Computed values

1. rhombohedral YMg2Au2Ga2 (R-3m): r2SCAN cell volume per atom 19.9 Å3/atom
2. LiTl2LuBr6 (P21/c): r2SCAN+rVV10 cell volume per atom 29.8 Å3/atom
3. orthorhombic NbCuSiSb (Cmcm): r2SCAN cell volume per atom 16.6 Å3/atom
4. Ta2Co3 (Fdd2): r2SCAN cell volume per atom 13.1 Å3/atom
5. SrCdGeCl6 (P42nm): r2SCAN+rVV10 cell volume per atom 27.8 Å3/atom
6. tetragonal Ta2S (P4/nmm): HSE06+D3(BJ) cell volume per atom 15.7 Å3/atom; vs experiment: Ta2S (Pbcm): volume 17.35 Å³/atom (diffraction)
7. orthorhombic Mg2Pd2Ga (Immm): HISS cell volume per atom 17.4 Å3/atom
8. Hf4PdZn3 (P4/mmm): r2SCAN cell volume per atom 17.8 Å3/atom
9. tetragonal Ca5In3 (I4/mcm): r2SCAN cell volume per atom 32.9 Å3/atom
10. hexagonal Ta2PdAl3 (P63/mmc): r2SCAN cell volume per atom 15.4 Å3/atom
11. Cd4SnTe5 (Imm2): PBEsol cell volume per atom 36.1 Å3/atom
12. orthorhombic (H3O)SO3Cl (Pnma): r2SCAN+rVV10 cell volume per atom 12.1 Å3/atom
13. tetragonal CaRh4P3 (P4/mmm): r2SCAN cell volume per atom 15.0 Å3/atom
14. monoclinic C6H10Cl2Cu2N2O2 (C2/c): r2SCAN+rVV10 cell volume per atom 11.3 Å3/atom; vs experiment: volume 11.85 Å³/atom (100 K, diffraction)
15. orthorhombic RbInBr2 (Pmmn): r2SCAN+rVV10 cell volume per atom 37.7 Å3/atom
16. β-SeO2 (Pmc21), -0.8% biaxial strain in the (001) plane: optB88-vdW cell volume per atom 14.3 Å3/atom; vs experiment: unstrained SeO2 (P42/mbc): volume 14.75 Å³/atom (286 K, diffraction)
17. HAsTeO5 (P21/c): r2SCAN+rVV10 cell volume per atom 12.7 Å3/atom
18. hexagonal Zr6Sn2P (P-62m): r2SCAN cell volume per atom 21.5 Å3/atom
19. Rb2MnSbF6 (I4/mmm): r2SCAN+U cell volume per atom 19.0 Å3/atom
20. rhombohedral YMg2Au4Al (R-3m): r2SCAN cell volume per atom 18.9 Å3/atom
21. CaHf3N4 (R-3m): r2SCAN cell volume per atom 12.2 Å3/atom
22. K3Bi2ScSe6 (C2/m): r2SCAN+rVV10 cell volume per atom 28.6 Å3/atom
23. LaTi0.5Sc0.5O3 (Pnma), disordered solid solution: r2SCAN+U cell volume per atom 13.0 Å3/atom
24. rhombohedral Ni2ZnAs2 (R3m): r2SCAN+rVV10 cell volume per atom 14.4 Å3/atom